Simulation summary

At the r2SCAN level, LaCu2Ga in R-3m shows a mean Bader basin volume (La) of 24.3 Å³, a mean Bader basin volume (Cu) of 17.0 Å³ and a mean Bader basin volume (Ga) of 19.6 Å³.
According to r2SCAN, monoclinic Sr3WP4 in P21/c has a magnetic moment of 0.00 μB per atom.
According to r2SCAN+rVV10, tetragonal Ta2S in P4/nmm has a colour CIELAB (L*) of 77, a colour CIELAB (a*) of 3, a colour CIELAB (b*) of 6 and a colour CIELAB (C*) of 7.
According to r2SCAN, monoclinic Tl2Pb2O3 in C2/c has a hole mass (at 9° from a) of 1.3 m_e, a hole mass (along b) of 1.4 m_e and a hole mass (at 9° from the normal to the ab plane) of 3.0 m_e.
According to HSE06, rhombohedral BaSr3In5Ga3Ge15 in R3 has a theoretical band gap of 0.64 eV.
At the r2SCAN+rVV10 level, olivine-type BeAl2O4(100) with a cubic NbC(100) overlayer, fit 2 (remark: this method failed a lab check: work of separation) shows a work of separation of 1.32 J/m².
According to r2SCAN+rVV10 with HSE06 band edges, Ia-3 La2O3(110) on P-43m Cu3TaS4(110) has a valence offset (film less substrate) of -0.80 eV and a conduction offset (film less substrate) of 1.26 eV.
At the r2SCAN level, orthorhombic YNi4Si in Cmmm shows a nearest neighbours (Ni–Si) of 2.34 Å and a nearest neighbours (Y–Ni) of 2.77 Å.
At the MS-PBEl level, monoclinic Pd2AgAu in P2/m shows a formation energy of -0.07 eV per atom.
At the r2SCAN+rVV10 level, trigonal SrMg2N2(10-11) with a monoclinic NbSb2(20-1) overlayer (remark: this method failed a lab check: work of separation) shows a work of separation of 0.902 J/m².
According to r2SCAN+U, monoclinic GdNiB5O10 in P21/c has an energy above hull of 0.0 meV/atom and a density of 4.69 g/cm³.
At the r2SCAN level, hexagonal WMoRu6 in P-6m2 shows a states at the Fermi level per eV per atom of its element (W 5d) of 0.58, a states at the Fermi level per eV per atom of its element (Mo 4d) of 0.66 and a states at the Fermi level per eV per atom of its element (Ru 4d) of 0.98.
According to r2SCAN+rVV10, trigonal SnSbTe in P-3m1 has a shear modulus of 20 GPa and a Young's modulus of 48 GPa.
According to r2SCAN, tetragonal YFe8Co4 in I4/mmm has a density of 7.64 g/cm³, an energy above competing phases of 61 meV/atom, a cohesive energy of 4.73 eV/atom and a states at Fermi level of 0.59 per eV per atom.
According to MS-PBEl, C14 Laves phase TaCo2 has a density of states within about 0.4 eV of the Fermi level of 1.298 states/eV per atom.
According to r2SCAN, orthorhombic Ba2Rh4Si5 in Cmcm has a colour CIELAB (L*) of 75, a colour CIELAB (a*) of 0.00, a colour CIELAB (b*) of 0.00 and a colour CIELAB (C*) of 0.00.
At the r2SCAN level, tetragonal NdAg2Si2 (110) in I4/mmm shows a work function of 3.91 eV.
At the r2SCAN level, tetragonal Rh2VIn in I4/mmm shows a states at the Fermi level of 0.54 per eV per atom.
In the lab, IrGe (Pnma) shows a formation enthalpy of -66.21 kJ/mol (direct synthesis calorimetry). According to BLYP, IrGe in Pnma has a formation energy of -0.24 eV per atom.
At the r2SCAN level, tetragonal Y2Al2Ge2C in I4/mmm shows a plasma frequency of 2.57 eV, a rms Fermi velocity of 6.51 ×10⁵ m/s, a resistivity times mean free path of 50.3 ×10⁻¹⁶ Ω m², a lowest plasma frequency of 2.29 eV, a highest plasma frequency of 2.70 eV and a resistivity times mean free path along best axis of 46.0 ×10⁻¹⁶ Ω m².
At the LDA level, YRu3B2 in P6/mmm (on the lattice of URu3B2) shows a density of states within about 0.2 eV of the Fermi level of 0.601 states/eV per atom.
At the r2SCAN level, tetragonal Np2O2Te in I4/mmm shows a formation energy of -2.94 eV per atom.
At the PBEsol+DMFT level, tetragonal CrFe2Ni9 in P4/mmm shows a largest lasting moment of a d shell in the paramagnet of 2.787 μB and a largest instantaneous moment of a d shell of 3.270 μB.
According to r2SCAN+rVV10, monoclinic Sr5SnTe6 in C2/m has a volume of 36.3 Å³ per atom.